We ran r2SCAN+rVV10 on K3US4 (P2/c, monoclinic) and found that its absolute value of the spin moment μS at the U site (SOC included) is 1.08 Bohr magnetons.

When CaIn2PbCl6 (R3, rhombohedral) is calculated with AM05, the V/N is 32.1 A^3/atom.

When MgAg12In3 (P4/mmm) is calculated with r2SCAN meta-GGA, the formation energy per atom is -0.06 eV atom⁻¹.

When FeCo2Ga (P4/mmm, tetragonal) is calculated with PBEsol+SOC, the magnetic moment per atom is 1.21 μ_B/atom. In the lab, FeCo2Ga (Fm-3m) shows a saturation moment per atom of 1.29 μB.

When Zr3Pd2Zn (P4mm, tetragonal) is calculated with r2SCAN meta-GGA, the bare intraband plasma frequency ħω_p is 3.09 eV, the smallest principal value of unscreened ħω_p is 2.43 eV, the lowest volume plasmon energy Ep is 11.94 eV, the −ε′/ε″ (633 nm) is 0.04, the solar absorptance of an opaque sample is 41 % and the T_lum (film thickness 10 nm) is 22 %.

When In on Ga's site next to S on N's site in wurtzite GaN (P63mc) is calculated with HSE06 hybrid DFT (remark: shallow levels aren't counted), the only stable charge state is 1 e.

We ran r2SCAN+rVV10 with HSE06 band edges on R32 Ni3S2(01-12) on Pca21 HfO2(110) (remark: this method failed a lab check: a barrier's change between two metals on one substrate) and found that its n-type Schottky barrier is 2.47 eV and its p-type Schottky barrier is 3.57 eV.

We ran HSE06 hybrid DFT on Ba2UAs3 (C2/m, monoclinic) and found that its calculated energy gap is 0.94 eV.

When SrCo2O4 (P21/m) is calculated with r2SCAN+U, the formation energy per atom is -1.78 eV atom⁻¹.

When K2AlP2S7 (C2/m, monoclinic) is calculated with r2SCAN with spin–orbit coupling, the valence-band spin splitting is 0.00 meV, the valence-band linear Rashba/Dresselhaus spin-splitting coefficient is 0.00 eV Å, the SOC-induced conduction-band spin splitting is 0.00 meV and the conduction-band spin-splitting coefficient α is 0.00 eV Å.

We ran r2SCAN meta-GGA on K2Cd(CO3)2 (R-3m, rhombohedral) and found that its vibrational contribution to the free energy at 50 K is 88 meV per atom, its vibrational contribution to the free energy at 100 K is 86 meV per atom, its vibrational contribution to the free energy at 200 K is 73 meV per atom, its vibrational contribution to the free energy at 298 K is 53 meV per atom, its vibrational contribution to the free energy at 600 K is -40 meV per atom and its vibrational contribution to the free energy at 1000 K is -215 meV per atom.

When Mg3Ag2Zn5 (P-1) is calculated with r2SCAN meta-GGA, the mean Bader charge on magnesium atoms is 1.54 e, the mean Bader charge on silver atoms is -1.28 e and the mean Bader charge on zinc atoms is -0.41 e.

We ran DFT (PBEsol) on AlB2-type chromium diboride and found that its shear modulus is 197 GPa and its elastic modulus (E) is 477 GPa. Experimentally, it has a shear modulus of 175 GPa (single crystal, 300 K, rectangular parallelepiped resonance) and a Young's modulus of 540 GPa.

We ran HSE06 with spin–orbit coupling on hole carriers in xenotime yttrium orthophosphate and found that its (PF/τ)_max (300 K) is 14 ×10¹⁰ W/(m K² s), its (PF/τ)_max (600 K) is 44 ×10¹⁰ W/(m K² s) and its (PF/τ)_max (900 K) is 62 ×10¹⁰ W/(m K² s).

We ran r2SCAN meta-GGA on PdSb2 on β-Ga2O3(001) and found that its interface energy per unit area is 1.57 J m⁻².

We ran r2SCAN meta-GGA on a (0 0 1) slab of RbAuO (I4/mmm, tetragonal) (top layer RbAuO, then RbAuO) and found that its filled surface-state level above Ev is 0.34 eV and its mean of the two principal surface stresses (tension positive) is 0.3 N/m.